DFT results

adamite (Zn2(AsO4)(OH)) was studied in r2SCANh, where its volume equals 11.8 Å³/atom. Experiment gives Zn2(AsO4)(OH) (Pnnm) a volume of 11.88 Å³/atom (diffraction).

Within HSEsol, CsLi3TiS4 (P2_1/m) is found to have a volume of 24.2 Å³/atom.

Within r2SCAN meta-GGA, Ti2PtBN (R-3m) is found to have a volume of 11.1 Å³/atom.

Within GGA-PBEsol, AgCNS (R3m) is found to have a volume of 21.7 Å³/atom. Experimentally, AgCNS (C2/c) has a volume of 18.00 Å³/atom (293 K, diffraction).

Within vdW-DF-cx, Mg3N2 (R-3c) is found to have a volume of 12.4 Å³/atom.

Within GGA-PBEsol, AgTlSiSe4 (I-4) is found to have a volume of 25.2 Å³/atom.

SnGeIn4Se8 (R3m) was studied in GGA-PBEsol, where its volume equals 27.2 Å³/atom.

Within CHGNet 0.3.0 (machine-learned potential), InGaN2 (I-42d) (under biaxial strain of -1% in the (001) plane) is found to have a volume of 13.6 Å³/atom.